Computed values

| Formula | Symmetry | experiment | Functional | Mean atomic volume [A^3/atom] |
|---|---|---|---|---|
| Bi₄GeTe₇ | P-3m1, trigonal | - | rev-vdW-DF2 | 33.5 |
| KScV3O5 | P2/m | - | r²SCAN+U | 11.4 |
| kesterite-type Cu₂ZnSiTe₄ | - | - | HSEsol | 26.0 |
| Tl₇CuF₉ | C2/m, monoclinic | - | r²SCAN | 20.3 |
| α-KHF₂ | I4/mcm, tetragonal | volume 13.68 Å³/atom (diffraction) | GGA-PBE | 14.2 |
| MgAgAs-type LuPtSb | - | - | GGA-PBE | 23.4 |
| ThRhP | P6₃/mmc, hexagonal | - | GGA-PBEsol | 19.1 |
| BaNbN₂ | P4/nmm, tetragonal | - | r²SCAN | 17.2 |